Simulation summary

| formula | space group | case | theory | volume [Å³ per atom] | observed |
|---|---|---|---|---|---|
| orthorhombic Ga2HfTe5 | Cmcm, orthorhombic | spin polarisation off | r2SCAN+rVV10 | 34.1 | - |
| triclinic Ba2CuIr3O12 | P-1, triclinic | - | r2SCAN+U | 12.9 | - |
| Cu3O3F | P-1 | - | DFT-r2SCAN | 10.4 | - |
| Fr3LaF6 | I4/m | - | DFT-PBEsol | 26.0 | - |
| tetragonal Ti2NbSi2 | P4/mbm, tetragonal | - | OFR2 | 15.2 | - |
| orthorhombic BaSr3Sn2 | Pmc21, orthorhombic | - | DFT-r2SCAN | 40.0 | - |
| Hf6FePt2 | Amm2 | - | DFT-r2SCAN | 19.0 | - |
| monoclinic HfNb2MoC4 | C2/m, monoclinic | -0.75% uniaxial deformation along [001] | vdW-DF-C09 | 11.1 | - |
| Co3Ga2In2 | R-3m | -0.75% biaxial strain in the (10-10) plane | DFT-PBEsol | 14.5 | - |
| Bi2VSbO8 | I-4 | at 10 GPa | DFT-PBEsol | 12.3 | - |
| rhombohedral ZnPbO3 | R32, rhombohedral | R32 atomic arrangement with 57% mixed pairs | DFT-HSE06 | 12.3 | - |
| monoclinic CsRb2Au3SbAs | Cm, monoclinic | - | N12 | 32.6 | - |
| tetragonal Y2TiN3 | I4/mmm, tetragonal | - | DFT-r2SCAN | 13.0 | - |
| tetragonal Ru3Ni2Al5 | P4/mmm, tetragonal | - | DFT-HSE06 | 12.7 | - |
| ICl | P21/c | - | DFT-PBEsol | 35.8 | volume = 35.72 Å³/atom (diffraction) |
| rhombohedral TaWMoN3 | R3, rhombohedral | - | DFT-PBEsol | 10.2 | - |